Compound & Symmetry & System & Method & Remark & Result & experiment \\
\hline
Na3MnO4 (sodium manganese oxide) & I-42m, #121 & - & DD-RSH-CAM & - & calculated energy gap 5.87 eV & - \\
SrPd2Si & Pmmn & - & r²SCAN & - & bulk modulus 70 GPa & - \\
SrCo2As2 & I4/mmm & - & r2SCAN+SOC & - & Co orbital magnetic moment (spin quantization axis along [1 −1 0]) 0.065 Bohr magnetons; Co orbital moment for magnetization along the c axis 0.047 Bohr magnetons & - \\
MgTi5Ga3 & P63/mcm & - & r²SCAN & - & unscreened plasma frequency 2.71 eV; Fermi velocity vF (rms) 2.43 ×10⁵ m/s; resistivity–mean free path product (ρλ) 17.4 ×10⁻¹⁶ Ω m²; minimum plasma frequency 1.62 eV; ωp,max 4.10 eV; figure of merit ρλ along the optimal transport axis 7.92 ×10⁻¹⁶ Ω m² & - \\
Rb2AuSb & Cmcm & - & G0W0 from r2SCAN (with r2SCAN's spin-orbit coupling added) & - & calculated Eg^dir (G0W0+SOC) 2.01 eV; calculated direct QP gap minus fundamental QP gap (G_0W_0, SOC included) 0.00 eV & - \\
Th-Tc compound ThTc2 & P6_3/mmc, #194 & - & r²SCAN & - & phonon free energy Fph(50 K) 23 meV atom⁻¹; phonon free energy Fph(100 K) 17 meV atom⁻¹; phonon free energy Fph(200 K) -8 meV atom⁻¹; phonon free energy Fph(298 K) -44 meV atom⁻¹; phonon free energy Fph(600 K) -199 meV atom⁻¹; phonon free energy Fph(1000 K) -465 meV atom⁻¹ & - \\
Cr2Pd9Ag & P4/mmm & - & r²SCAN & - & average partial charge on chromium by Bader partitioning 1.04 e; average partial charge on palladium by Bader partitioning -0.25 e; average partial charge on silver by Bader partitioning 0.15 e & - \\
MnHfF6 & Fm-3m & - & r2SCAN+U & - & E above hull 0.0 meV atom⁻¹; ρ_calc 4.15 g/cm^3; formation energy with SOC -3.663 eV atom⁻¹ & density = 4.25 g/cm³ (X-ray density, X-ray powder diffraction) \\
Tb2CuGe4O12 & P-1, #2 & - & r2SCAN+U & - & atomic volume 13.3 Å³/atom & volume = 13.33 Å³/atom (diffraction) \\
CsOH·2H2O & Pca2_1, #29 & - & r²SCAN & - & calculated Eg^dir 5.39 eV & - \\
Ra-Mg-Pb compound RaMg3Pb2 & C2/m, #12 & - & r²SCAN & - & real permittivity ε′ at 633 nm 4.4; imaginary dielectric function ε2(633 nm) 25 & - \\
tetragonal Ba2HfS4 (110)/TiO2 (110) (P4_2/mnm) & - & - & r2SCAN+rVV10 & - & work of separation per unit area 0.849 J m⁻²; shortest nearest-neighbour distance across the interface 2.14 angstrom; interface dipole Δ 0.101 eV & - \\
SrMgCu & C2/m & - & r²SCAN & - & C44 22.1 GPa; C55 5.4 GPa; C66 21.1 GPa; C15 5.9 GPa; C25 1.6 GPa; C35 -5.4 GPa & - \\
Ba3Cd2Sc2P2O5 & I4/mmm & (001) surface & r²SCAN & may be polar & E_surf 0.97 J m⁻² & - \\
manganese(III) arsenate & Cmmm, #65 & - & r2SCAN+U & - & E above hull 23 meV atom⁻¹; ρ_calc 5.31 g/cm^3 & - \\
GeSiO4 & P3121 & N on O's site, site 6c at 0.13 0.72 0.79 & r2SCAN with HSE06 band edges & - & ZPL (h⁺ capture at q = -1) 3.57 eV; reorganisation energy λ for hole capture by a centre of charge -1 1.20 eV; mean phonon energy of the q → q + 1 hole-capture transition with q = -1 84 meV; Huang–Rhys factor (lower bound) for hole capture in the -1 charge state 14.3; crossing-point barrier for nonradiative multiphonon hole capture by the center in charge state -1 1.17 eV; peak emission energy Eem for hole capture at charge -1 (if radiative) 2.37 eV & - \\
Li2BaAs2 (lithium barium arsenide) & I4/mmm, #139 & - & r²SCAN & - & E above hull 0.0 meV atom⁻¹; crystal binding energy relative to isolated atoms 3.22 eV atom⁻¹; ρ_calc 4.53 g/cm^3 & - \\
Pt(NH3)2(OH)2Cl2 & P2_1/m, #11 & - & r2SCAN+rVV10 & - & calculated Eg^dir 2.88 eV; calculated E_gap with SO coupling 2.73 eV & - \\
Y2AlSi2 (yttrium aluminum silicide) & Immm, #71 & - & r²SCAN & doubtful: two programs disagree under PBEsol & average distance from the Al site to its 4 nearest neighbors 2.625 angstrom & - \\
Sr2NpN3 (strontium neptunium nitride) & Cmc2_1, #36 & - & HSE & - & calculated Eg^dir 2.04 eV & - \\
Mg2FeTaN4 & P2/m & - & GGA-PBEsol & not the ground state & ρ_calc 7.425 g/cm^3; ⟨dNN⟩ 2.082 angstrom; cell length a 5.030 angstrom; b-axis length 3.022 angstrom; c-axis lattice parameter 5.318 angstrom; conventional unit-cell parameter β 109.2 deg & - \\
CaPd3B & P4mm & - & r²SCAN & - & cell length a 4.027 angstrom; c-axis lattice parameter 4.800 angstrom; ρ_calc 7.897 g/cm^3; ⟨dNN⟩ 2.267 angstrom & - \\
Fe-Pt compound FePt2 & P-62m, #189 & - & r²SCAN & - & real permittivity ε′ at 633 nm -2.4; imaginary dielectric function ε2(633 nm) 27 & - \\
Li3MnV(PO4)2F2 & P-1, #2 & - & r2SCAN+U & - & calculated energy gap 1.34 eV & - \\